Computed values

According to r2SCAN, antiperovskite Sc3InN (space group Pm-3m) has a volume of 17.7 Å³ per atom. Measurements on it find a volume of 17.60 Å³/atom (diffraction).
At the PBEsol level, fergusonite YNbO₄ (space group C2/c, no. 15) shows a volume of 12.1 Å³ per atom. As measured, it has a volume of 12.22 Å³/atom (diffraction).
At the PBEsol level, diamond cubic Si (at p = 3 GPa) shows a volume of 19.5 Å³ per atom. Measurements on Si (Fd-3m) at ambient pressure find a volume of 20.02 Å³/atom (300 K, diffraction).
At the r2SCAN level, BaCo₂P₂ (space group I4/mmm, no. 139) shows a volume of 17.9 Å³ per atom.